DFT results

Q: What does r2SCAN+rVV10 give for C20H28AuS6 in #2?
A: The orbital-resolved DOS at E_F for Au 5d (eV⁻¹ per Au atom) is 0.095, the orbital-resolved DOS at E_F for C 2p (eV⁻¹ per C atom) is 0.070, the orbital-resolved DOS at E_F for H 1s (eV⁻¹ per H atom) is 0.001 and the orbital-resolved DOS at E_F for S 3p (eV⁻¹ per S atom) is 0.30.

Task: estimate the r2SCAN meta-GGA result for strontium metavanadate (SrV2O6) in #12.
Answer: cell volume per atom 13.1 Å³ per atom
Experimentally, SrV2O6 (Pnma) has a volume of 12.49 Å³/atom (diffraction).

Q: What does r2SCAN meta-GGA give for Sr3Ga2Ge2 in #71?
A: The EFG V_zz (Ga) is -2.73 ×10²¹ V/m², the asymmetry parameter of the electric field gradient at Ga is 0.16, the unsigned quadrupole coupling constant (QCC) of Ga is 11.3 MHz, the Ga NQR frequency ν_NQR (highest line) is 5.67 MHz, the EFG V_zz (Ge) is -5.29 ×10²¹ V/m² and the asymmetry parameter of the electric field gradient at Ge is 0.68.

Task: estimate the r2SCAN meta-GGA result for Pr2TiO5 in #62 (at 300 K).
Answer: κ_L along a 3.7 W/m·K, b-axis lattice thermal conductivity 7.4 W/m·K and lattice thermal conductivity κ_l in the c direction 3.1 W/m·K

Q: What does r2SCAN+rVV10 give for CsAgUSe3 in Cmcm?
A: The occupied U 5f band center relative to the valence band maximum is -0.92 eV, the 4p orbital population per Se atom (occupied states) is 4.6 and the occupied Se 4p band center relative to the valence band maximum is -2.74 eV.

Q: What does r2SCAN meta-GGA give for SrCu4Si2 in #65?
A: The ε_2 at 3 eV excluding the intraband (Drude) term is 9.4 and the ε_2 at 5 eV excluding the intraband (Drude) term is 6.9.

Q: What does r2SCAN meta-GGA give for NdTiGe in #129?
A: The mean atoms-in-molecules (AIM) charge on Nd is 1.19 e, the mean atoms-in-molecules (AIM) charge on Ti is 0.90 e and the mean atoms-in-molecules (AIM) charge on Ge is -2.09 e.

Task: estimate the r2SCAN meta-GGA result for L21 Rh2HfIn.
Answer: magnetization M 0.12 μB per atom

Q: What does HSE06 hybrid DFT give for Ag3Sc3ZrS8 in #166?
A: The ion-clamped dielectric constant is 6.91, the refractive index is 2.63, the optical birefringence is 0.200, the normal-incidence reflectivity from ε_∞ is 0.201 and the electronic polarisability is 48.9 Å³ per formula unit.

Task: estimate the HSE06 hybrid DFT result for Tl3Tb2YTe6 in #12 (remark: 4f levels left out).
Answer: calculated energy band gap 0.96 eV

Q: What does r2SCAN meta-GGA give for V5Pt in Cmmm?
A: The lowest zone-center optical phonon frequency (negative if imaginary) is 134.6 cm-1.

Q: What does HSE06+D3(BJ) give for VNi2Te6 in #12?
A: The calculated energy band gap is 0.00 eV.

Task: estimate the r2SCAN meta-GGA result for Pd2PtAg in #160.
Answer: E_form -0.03 eV atom⁻¹

Q: What does r2SCAN meta-GGA give for BaMg2In in #129?
A: The orbital-resolved DOS at E_F for Ba 5d (eV⁻¹ per Ba atom) is 0.71, the orbital-resolved DOS at E_F for In 5s (eV⁻¹ per In atom) is 0.019 and the orbital-resolved DOS at E_F for In 5p (eV⁻¹ per In atom) is 1.06.

Task: estimate the HSE06 hybrid DFT result for alpha-tin(II) diphosphate.
Answer: calculated energy band gap 4.47 eV

Q: What does HSE06 hybrid DFT give for Rb2NiF6 in Fm-3m?
A: The calculated energy band gap is 4.67 eV.

Task: estimate the r2SCAN+rVV10 result for Mn2PS6 in P-31m.
Answer: distance between the nearest phosphorus and sulfur atoms 2.27 Å and distance between the nearest manganese and sulfur atoms 2.32 Å

Q: What does r2SCAN+rVV10 give for RbLiTcCl6 in #163?
A: The maximum spin moment within an atomic sphere is 2.06 μ_B.

Task: estimate the r2SCAN meta-GGA result for SrIr2P2 in #15.
Answer: elastic stiffness C44 63.0 GPa, elastic stiffness C55 43.1 GPa, elastic stiffness C66 60.8 GPa, elastic stiffness C15 6.6 GPa, elastic stiffness C25 6.5 GPa and elastic stiffness C35 12.8 GPa

Q: What does r2SCAN meta-GGA give for MnP-type cobalt monophosphide?
A: The ε_2 at 0.5 eV excluding the intraband (Drude) term is 25, the ε_2 at 0.75 eV excluding the intraband (Drude) term is 14, the ε_2 at 1 eV excluding the intraband (Drude) term is 13, the ε_2 at 1.25 eV excluding the intraband (Drude) term is 13, the ε_2 at 1.5 eV excluding the intraband (Drude) term is 14 and the ε_2 at 2 eV excluding the intraband (Drude) term is 21.

Q: What does r2SCAN meta-GGA give for Y3Ni2Sn4 in #12?
A: The elastic stiffness C11 is 119 GPa, the elastic stiffness C12 is 76.7 GPa, the elastic stiffness C13 is 36.7 GPa, the elastic stiffness C22 is 148 GPa, the elastic stiffness C23 is 46.2 GPa and the elastic stiffness C33 is 169 GPa.

Q: What does r2SCAN meta-GGA give for YBe3As3 in R-3?
A: The ΔE_hull is 0.0 meV atom⁻¹, the crystal binding energy relative to isolated atoms is 4.10 eV atom⁻¹ and the density is 4.51 g cm⁻³.

Q: What does DFT-LDA give for NiIr2O6 in #136?
A: The magnetization M is 0.00 μB per atom.

Q: What does MACE-MPA-0 (machine-learned potential) give for IrRuCuAl in #216?
A: The bulk modulus is 210 GPa.